Simulation summary

BiAgOSe (space group P4/nmm, no. 129) / HSE06 / computed band gap 1.13 eV [lab value: band gap 0.96 eV (powder, optical characterization)]
silicon (space group P222$_1$, no. 17) / r²SCAN / electron density of states mass 0.36 m_e / effective density of conduction states at 300 K 5.4e+18 per cm³ / distance to the next conduction band 1.11 eV / hole mass 0.56 m_e / hole density of states mass 0.59 m_e / effective density of valence states at 300 K 1.1e+19 per cm³ [lab value: Si (Fd-3m): hole mass 0.56 m_e (averaged value)]
AuCu4 (space group I4/m) / PET-OMat-S (machine-learned potential) / lowest optical phonon at the zone centre (negative if imaginary) 112.3 cm⁻¹
AuRhTi$_2$ (space group P4/mmm, no. 123) / r²SCAN / plasma frequency 3.87 eV / rms Fermi velocity 3.43 ×10⁵ m/s / resistivity times mean free path 12.7 ×10⁻¹⁶ Ω m² / lowest plasma frequency 2.84 eV / highest plasma frequency 4.30 eV / resistivity times mean free path along best axis 10.5 ×10⁻¹⁶ Ω m²